Calculated properties

CsNa5Sb2 (Immm) by r2SCAN+rVV10 -> electron band mass 0.17 m0
Cu3Be2O5 (P42/mmc) by r2SCAN+U -> maximum altermagnetic splitting ΔE_max 1.15 eV, average altermagnetic (AM) splitting of opposite-spin bands 0.422 eV, energy by which the lowest altermagnetic ordering is favored over its best non-AM competitor 0.1 meV per magnetic atom
Ti6PdBi (Pm-3) by DFT-r2SCAN -> bulk elastic modulus 118 GPa
Ca2Mg2GeSi (P4mm), Si-site vacancy (V_Si) by r2SCAN with HSE06 band edges (remark: further charges may be stable) -> ε(+/2+) − Ev 0.45 eV, Ec − ε(+/2+) 0.04 eV, ε(0/+) − Ev 0.48 eV, Ec − ε(0/+) 0.01 eV
Sc4AsSb2Bi (P2/m), -1.2% biaxial strain in the (001) plane by DFT-PBEsol -> wavenumber of the lowest-lying optical phonon at the Brillouin zone centre (negative if imaginary) 65.89 cm^-1
ZrMoC2 (R-3m) by DFT-r2SCAN -> absolute value of the nuclear quadrupole coupling constant of molybdenum 4.04 MHz, position of the highest-frequency peak in the molybdenum NQR spectrum 1.21 MHz, EFG Vzz (C) -0.41 ×10²¹ V/m², EFG asymmetry parameter η at the C site 0.00
SrAuSi2 (P21/m) by DFT-r2SCAN -> Au 5d orbital occupancy per atom 9.6, centroid of the occupied Au 5d PDOS (EF = 0) -5.60 eV, Si 3p orbital occupancy per atom 3.2, centroid of the occupied Si 3p PDOS (EF = 0) -3.50 eV
CaCrP4O12 (C2/c) by r2SCAN+U -> hole effective mass along c 6.0 m0, mh* along b 8.2 m0
TaNb14Sb (P4/mmm) by DFT-r2SCAN -> average Ta Bader charge -0.09 e, average Nb Bader charge 0.09 e, average Sb Bader charge -1.14 e
Mg2SnSe4 (I-42m) by WC -> enthalpy of formation -0.80 eV per atom
CsCuIF (P3m1) by r2SCAN+rVV10 shifted to the HSE06 gap -> threshold energy for direct absorption of 1 per micrometer 3.03 eV, calculated absorption edge offset above Eg 0.01 eV, threshold energy for direct absorption of 10 per micrometer 4.58 eV, optical absorption coefficient for vertical transitions at a wavelength of 589 nm 0.00 per μm, maximum theoretical PV efficiency for a 0.5-micrometer-thick absorber (direct absorption only) 4.2 %
ZnGaAlGeN4 (I-4), temperature: 600, bands: hse06, doping: 21 by r2SCAN's bands fitted to HSE06's (with spin-orbit coupling) -> HSE06+SOC band gap of the bands used (negative for band overlap) 3.68 eV
Pd3RhTe2 (Ibam) by DFT-r2SCAN -> EFG Vzz (Rh) -4.27 ×10²¹ V/m², EFG asymmetry parameter η at the Rh site 0.38, EFG Vzz (Te) -9.12 ×10²¹ V/m², EFG asymmetry parameter η at the Te site 0.37
(11-1)-oriented BaCaCuO3 surface (C2/m), terminated by Ba over O by DFT-r2SCAN -> unoccupied surface-state position below the conduction band edge 0.40 eV, azimuthally averaged tensile surface stress 1.7 N/m
LaSnO (P4/nmm) by DFT-r2SCAN -> Sn 5p orbital occupancy per atom 2.7, centroid of the occupied Sn 5p PDOS (EF = 0) -1.96 eV, O 2p orbital occupancy per atom 4.7, centroid of the occupied O 2p PDOS (EF = 0) -4.30 eV
CuGa5Se8 (P-42m), at T = 600 K by DFT-r2SCAN -> κph 3.1 W/m·K, lattice contribution to thermal conductivity in the isotopically pure limit 3.1 W/m·K, lattice thermal conductivity including grain-boundary scattering (100 nm grains) 2.0 W/m·K, lattice heat diffusivity 1.8 mm²/s, isochoric volumetric heat capacity 1.71 MJ/(m³ K), heat-capacity-weighted anharmonic phonon linewidth as a percentage of frequency 2.4
(21-30)-oriented LaVGe3 surface (P63/mmc) by DFT-r2SCAN -> electron work function 4.07 eV
HfTiNb4 (P-1) by DFT-r2SCAN -> mean atoms-in-molecules (AIM) basin volume for Hf 17.6 Å3, mean atoms-in-molecules (AIM) basin volume for Ti 13.1 Å3, mean atoms-in-molecules (AIM) basin volume for Nb 20.2 Å3
CaMg30VO32 (P4/mmm), at T = 600 K by r2SCAN+U -> percentage ratio of third-order to harmonic forces under classical thermal sampling 17, 100 × τ_4ph⁻¹/τ_total⁻¹ for heat-carrying modes 7
amorphous Si0.9Ge0.1Ox by r2SCAN+rVV10 (remark: a learned potential made the glass) -> mass density 2.357 g/cc, elastic modulus (E) 67.332 GPa, avg. CN of cations 4.005, average bond length 1.634 Å, energy of formation ΔEf -2.842 eV per atom
C7H9ClN4O4S (P-1) by DFT-HSE06 -> calculated VBM–CBM gap 2.74 eV
Rb3Sc3HfSe8 (R-3m), at T = 300 K by r2SCAN+rVV10 -> percentage ratio of third-order to harmonic forces under classical thermal sampling 19, 100 × τ_4ph⁻¹/τ_total⁻¹ for heat-carrying modes 6, coherence contribution to lattice thermal conductivity in percent 9
holmium mononitride (HoN) (Fm-3m) by r2SCANh (remark: 4f levels left out) -> calculated smallest direct band-gap energy Eg,dir 1.37 eV [experimental value: HoN (Fm-3m): smallest direct gap = 1.48 eV (film, optical spectroscopy)]
(001)-oriented HfCoSi surface (Pnma), terminated by Co over Si by DFT-r2SCAN -> change in distance of the outermost Co atoms from the slab midplane on relaxation -0.12 Å